Simulation summary

Calculations on C12H8B2I2 in C2/m with HSE06 hybrid DFT yield a computed minimum direct band gap of 2.48 eV, a computed fundamental gap including spin–orbit effects of 2.24 eV and a computed Eg^dir (with SOC) of 2.37 eV. With HSE06 hybrid DFT, we obtain for the sodium lead chromium chloride NaPbCrCl6 in P-31c a computed minimum direct band gap of 3.25 eV and a computed fundamental gap including spin–orbit effects of 3.22 eV. Experiment gives MnO2 (P42/mnm) a band gap of 0.26 eV (powder). With HSE06 hybrid DFT, we obtain for the manganese oxide MnO2 in Pbca a computed minimum direct band gap of 2.23 eV. Calculations on the strontium zinc arsenide SrZn2As2 in P-3m1 with r2SCAN meta-GGA yield a computed minimum direct band gap of 0.72 eV.